First-principles data

indium monoantimonide-I; r2SCAN+rVV10; electron DOS effective mass 0.012 m₀; N_c at 300 K 3.5e+16 per cm³; splitting between the lowest and second-lowest conduction bands 2.98 eV; effective hole mass 0.32 m₀; m_h* (DOS) 1.0 m₀; valence-band effective DOS at 300 K 2.7e+19 per cm³; vs measured: hole mass = 0.4 m_e (density-of-states)
aluminium nitride (Fm-3m), +1% biaxial strain in the (001) plane, other dimensions held; WC; total energy per atom referenced to zero strain 2.705 meV per atom; mean in-plane stress σ_∥ (positive = tensile) 5.845 GPa
RbLiGa2S4 (I-4), +1% biaxial strain in the (100) plane; HSE; calculated E_g 3.49 eV
skutterudite LaOs4As12; r²SCAN; G 90.2 GPa; elastic modulus 224 GPa; transverse contraction ratio 0.24; density ρ 9.47 g/cm³; bulk modulus of elasticity 145 GPa; elastic anisotropy (universal index) 0.05
YScSn (P4/nmm); HSE (remark: without LO-TO splitting); top zone-centre optical mode 246 cm^-1
caesium uranate (I4/mmm), +2.25% biaxial strain in the (001) plane; GGA-PBEsol; total (electronic + ionic) dielectric constant 14.8
Ca2YPd3 (Cmmm); r²SCAN; width of the hyperbolic region 0.00 eV; mean ε2 over 800–2500 nm (interband only, no Drude term) 28
CuBe2GaS4 (I-42m); r²SCAN (remark: signs depend on the cell's orientation); Pockels coefficient r41 -0.39 pm/V; Pockels coefficient r63 -0.35 pm/V
SrMnPtO6 (P312), at 300 K; r²SCAN; median v_g of heat-carrying phonons along the κ_max direction 2.0 km s⁻¹; median relaxation time of heat-carrying phonons along the highest-κ direction 9.1 ps
Ta13C12Sb2 (P-3m1); r²SCAN; magnetization M 0.00 μ_B/atom
Ti2Re(11-20) surface (P-3m1); r²SCAN; γ_surf 2.52 J m-2
NiAuIn4(101) surface (P4/mmm), no spin; r²SCAN; work function φ 4.15 eV
tetragonal MgTi2O4; r²SCAN; density ρ 4.01 g/cm³; E_hull (compound itself excluded from the hull) 17 meV per atom; cohesive energy E_c 6.31 eV atom⁻¹; vs measured: MgTi2O4 (spinel, Fd-3m): density = 4.05 g/cm³ (pycnometry)
La6MnBr10 (P-1); r2SCAN+rVV10; electron DOS effective mass 9.4 m₀; N_c at 300 K 7.2e+20 per cm³; energy separation to the next conduction band of the same spin 0.09 eV; effective hole mass 2.9 m₀; m_h* (DOS) 2.2 m₀; valence-band effective DOS at 300 K 8e+19 per cm³
Sr2Pd4SnSi3 (P-4m2); r²SCAN; n(Pd 4d) per atom summed over filled states 9.3; occupied Pd 4d band center relative to the Fermi level -3.69 eV; n(Sn 5s) per atom summed over filled states 1.5; occupied Sn 5s band center relative to the Fermi level -7.62 eV; n(Sn 5p) per atom summed over filled states 2.8; occupied Sn 5p band center relative to the Fermi level -3.19 eV
HfFeGe (P-62m); r²SCAN; n(Hf 5d) per atom summed over filled states 3.2; occupied Hf 5d band center relative to the Fermi level -2.56 eV; n(Fe 3d) per atom summed over filled states 6.8; occupied Fe 3d band center relative to the Fermi level -2.19 eV; n(Ge 4s) per atom summed over filled states 1.3; occupied Ge 4s band center relative to the Fermi level -9.62 eV
Rb2PbZnF6 (Fm-3m); HSE; calculated E_g 5.49 eV
Cu2As (Fm-3m), no spin; r2SCAN+rVV10; V/N 14.9 Å³ per atom; vs measured: Cu2As (P4/nmm): volume = 14.21 Å³/atom (diffraction)
fergusonite lanthanum orthoniobate (C2/c), at 300 K; r²SCAN; lattice thermal conductivity along the a axis 2.7 W/m·K; phonon thermal conductivity along b 2.3 W/m·K; κ_lat (c axis) 3.2 W/m·K
Ir2In5 (C2/c); r²SCAN; K_0 104 GPa
Mg3MoN3 (Cmcm); r2SCAN shifted to the HSE06 gap; calculated excess of the optical onset over the energy gap 0.15 eV; E_onset (direct absorption, α = 10/μm) 0.61 eV; direct-transition absorption coefficient α(589 nm) 38 per μm; limiting efficiency of a 0.5-micrometre-thick solar cell based on the direct absorption spectrum 11.1 %
Rb2PbO3 (Pnma), aluminum dopant on a lead site; r2SCAN with HSE06 band edges; unpaired electron count at charge +1 0.00; unpaired electron count at charge 0 1; unpaired electron count at charge -1 0.00
Ba6Hf5S16 (I4/mmm); G0W0 with spin-orbit coupling; calculated E_g 1.65 eV
La6As3P2Se (C2/m); r2SCAN+rVV10; single-crystal elastic constant C11 168 GPa; single-crystal elastic constant C12 27.7 GPa; single-crystal elastic constant C13 31.6 GPa; single-crystal elastic constant C22 133 GPa; single-crystal elastic constant C23 65.8 GPa; single-crystal elastic constant C33 128 GPa
Na2Ca3Br6Cl2 (R-3m); HSE; calculated E_g 5.90 eV
La6RuIr2Br3 (C2/m); r2SCAN+rVV10; bare Drude plasma energy 2.44 eV; smallest eigenvalue of the unscreened plasma frequency tensor 0.78 eV; lowest plasmon frequency 10.37 eV; solar energy absorption of an opaque layer 60 %; light transmittance τ_v of a 10 nm layer 46 %; width of the hyperbolic region 0.06 eV
FeTi2O2(PO4)2 (P21/c), neutral missing oxygen atom, site 4e at 0.06 0.75 0.91, O-rich; r2SCAN+U; change in total magnetic moment 0.0 μB
Ti2NbMoSi4 (Pmm2); r²SCAN; V/N 15.1 Å³ per atom
SrScBi2 (R-3m); r2SCAN+rVV10; mean atoms-in-molecules (AIM) basin volume for Sr 21.2 Å^3; mean atoms-in-molecules (AIM) basin volume for Sc 13.2 Å^3; mean atoms-in-molecules (AIM) basin volume for Bi 47.4 Å^3
YHf5N4 (C2/m); r²SCAN; calculated E_g 0.00 eV
Y3Pd2Au3 (P-62m); r²SCAN; G 33.7 GPa; elastic modulus 90.9 GPa; transverse contraction ratio 0.35; density ρ 10.5 g/cm³; bulk modulus of elasticity 98.3 GPa; elastic anisotropy (universal index) 0.09
TlIn2UBr8 (P2/m); r2SCAN+rVV10; magnetization M 0.15 μ_B/atom